Calculated properties

MACE-MPA-0 (machine-learned potential) run on fcc Cu finished: volume = 12.1 Å³ per atom [expt.: volume 11.50 Å³/atom (diffraction)]
HSE06+D3 run on Bi2O3 in P31c finished: volume = 15.0 Å³ per atom [expt.: Bi2O3 (P-421c): volume 16.88 Å³/atom (diffraction)]
r2SCAN+rVV10 run on monoclinic MgTlPS4 in C2/m, #12 finished: volume = 23.4 Å³ per atom
DFT-r2SCAN run on orthorhombic TaMg3O3F5 in Pmm2, #25 finished: volume = 11.2 Å³ per atom
DFT-r2SCAN run on orthorhombic BiAuK3Cs in Cmcm, #63 finished: volume = 39.8 Å³ per atom
DFT-r2SCAN run on trigonal ZrMg2 in P-3m1, #164 finished: volume = 22.4 Å³ per atom
r2SCAN+rVV10 run on FeCoPt2 in R-3m finished: volume = 13.5 Å³ per atom
r2SCAN+rVV10 run on L10 ZnPt in P4/mmm, #123 finished: volume = 14.0 Å³ per atom [expt.: volume 14.40 Å³/atom (diffraction)]